Computed values

Crystal; Symmetry; Case; experimental value; Functional; Remark; Result
MgMoO₄; I4₁/amd; -; -; r²SCAN; -; magnetization M 0.00 μB/atom
Sr₂ScAsO₆; Fm3̄m; temperature: 300; -; PET-OMAD, anharmonic (SCPH), on a structure that the potential relaxed and DFT didn't; -; "static ω_min in the supercell (SCPH, ML potential, T = 300 K) -21 cm^-1; static frequency of the softest cell-doubling mode at 300 K (SCPH, machine-learned potential) 65 cm^-1; degree of anharmonicity at 300 K with zero-point vibrations included (SCPH, ML potential) 0.22; temperature above which the structure is dynamically stable by SCPH with a machine-learning interatomic potential 370 K; lattice anharmonicity σ at 300 K (SCPH with a machine-learned force field, zero-point effects omitted) 0.21"
BeAlF5; Cmc21; -; -; r2SCAN+rVV10; without LO-TO splitting; highest phonon wavenumber at q = 0 (without LO–TO splitting) 866 cm^-1
BaIn₂Br₄; Pmn2₁; -; -; r2SCAN+rVV10; or more; m*_e along the heaviest axis 50 m0
(101̄1)-oriented GaAlO₃ surface; R3̄; 8.1 Å slab; GaAlO3 (alloy, R-3c): band gap 6.45 eV (film, XPS energy-loss onset); HSE06@PBE; -; calculated bandgap 4.36 eV
AuAgGa2; Fm-3m; at 12 GPa; -; PBEsol+D3(BJ); -; calculated bandgap 0.00 eV
TiPtSTe₃; Pm; 2D slab, 2-layer stack; -; PBE+D3(BJ); -; cleaving energy 0.61 J/m²
MnGe; P6/mmm; -; "MnGe (B20, P213): ordered moment 1.81 μB (for Mn, neutron powder diffraction), saturation moment per atom 0.95 μB (in a saturating field, 5 K, approximate; field-induced technical saturation above about 13 T, helimagnet, magnetization curves)"; r²SCAN; -; "maximum local magnetic moment 3.32 Bohr magnetons; magnetic polarization J 1.12 T"
CaCu₂Zn₃; P6/mmm; wavelength: 555, thickness: 10; -; GGA-PBEsol; -; "smallest principal value of ħω_p 6.06 eV; second-highest principal plasma energy divided by the highest 0.76; 555 nm reflectivity 75 %; −ε_1/ε_2 at 555 nm 1.77; lightness in CIE L*a*b* colour space 88; red–green coordinate a* -4"
LuFeF₆; Fm3̄m; -; -; r2SCAN+U; -; "crystal density 4.27 g/cm³; energy relative to competing phases 46 meV/atom"
Sc₂ClF₅; Cmmm; -; -; r2SCAN+rVV10; -; V/N 20.4 Å³ per atom
RhCuAl₂; P4/mmm; -; -; GGA-PBE; -; ΔH_f -0.63 eV atom⁻¹
MgV2O3; P-3m1; -; -; r2SCAN+rVV10; -; calculated E_g^dir 2.01 eV
wurtzite MgTe; P6₃mc; (101̄0) biaxial strain, ε = -3%; -; GGA-PBE; -; "lowest ω_opt(Γ) (< 0 if imaginary) 35.41 cm^-1; average ε_∞ 5.526; directionally averaged long-wavelength refractive index 2.351"
CoB₂O₄; I4̄; kelvin: 600; -; PBEsol+DMFT at 600 K; -; "magnetic-ion contribution to the states at the poorer edge of the DMFT gap (0 if there is no gap or a wide band sets it) 81 %; average long-lived magnetic moment of the Co atoms from DMFT 2.9 Bohr magnetons"
SrCu₂O₃; Cmmm; -; -; r²SCAN; -; "crystal density 5.51 g/cm³; energy relative to competing phases 5 meV/atom; cohesive energy (E_coh) 4.56 eV atom⁻¹"
Hf(CN2)2; Pn-3m; -; -; r2SCAN, of the electrons alone, at long wavelengths; -; "Δn 0.000; refractive index n 1.682"
MgCoO₂; P2₁/m; -; -; r2SCAN+U; -; calculated bandgap 2.98 eV
antifluorite Rb₂Se; -; (001) biaxial strain, ε = -0.75%; -; revTPSS; -; "strain energy per atom 0.442 meV/atom; mean in-plane stress σ_∥ (positive = tensile) -0.209 GPa"
MgMn(BO₃)₂; R3̄; -; -; r2SCAN+U; -; "maximum local magnetic moment 2.66 Bohr magnetons; magnetic polarization J 0.00 T; E(lowest non-FM order) − E(FM) -0.5 meV per magnetic atom"
rock-salt VC; Fm3̄m; Ti_V defect, 12.5% Ti substitution; -; GGA-PBE; -; average DOS within approximately ±0.4 eV of the Fermi level 0.486 states/eV per atom
LiScFe₂P₂; Pmn2₁; double counting: fixed, kelvin: 600; -; PBEsol+DMFT at 600 K with a fixed double counting; -; magnetic-ion contribution to the states at the poorer edge of the DMFT gap (0 if there is no gap or a wide band sets it) 0.0 %
AuSeBr; P2₁/m; -; -; HSE06+D3; -; magnetization M 0.00 μB/atom
Gd₂CBr₂; P3̄m1; -; -; r2SCAN+rVV10; -; exfoliation energy per unit area 14.7 meV/Å^2
AgCuSi; P6₃/mmc; -; -; GGA-PBEsol; -; ΔH_f 0.14 eV atom⁻¹
Pd₆In₂B; Fm3̄m; -; -; r2SCAN, from the optical spectrum; -; intraband plasma frequency 4.29 eV
TiMo₃; Cmmm; -; -; EAM (force field); -; "modulus of rigidity (Hill average) 94.23 GPa; Hill-averaged Young's modulus 245.8 GPa; Poisson's ratio (Voigt–Reuss–Hill average) 0.304; polycrystalline longitudinal sound velocity 6.207 km/s; shear sound speed (polycrystalline) 3.293 km/s; elastic-constant Debye temperature T_D 434.5 K"
In5PAs4; R3m; (11-20) surface, 6.4 Å film; -; WC; -; valence band maximum below the vacuum level 4.97 eV
RuNiSi2; P4/mmm; -; -; SCAN; -; ΔH_f -0.52 eV atom⁻¹
B2AsSb; P-4m2; +2.4% biaxial strain in the (001) plane; -; PET-MAD-S 1.6 (machine-learned potential); -; "strain energy per atom 12.93 meV/atom; mean in-plane stress σ_∥ (positive = tensile) 5.276 GPa"
Ta₄B₁₅; P6̄m2; -; -; r²SCAN; -; "crystal density 9.30 g/cm³; energy relative to competing phases 158 meV/atom; cohesive energy (E_coh) 6.91 eV atom⁻¹; density of states at the Fermi level 0.19 per eV per atom"
BiTh₂SbN₂; Pccm; wavelength: 1064, thickness: 10; -; r2SCAN, for the best-conducting or the mean polarisation; -; E_pl of the lowest plasmon mode (best-conducting or average polarization) 14.41 eV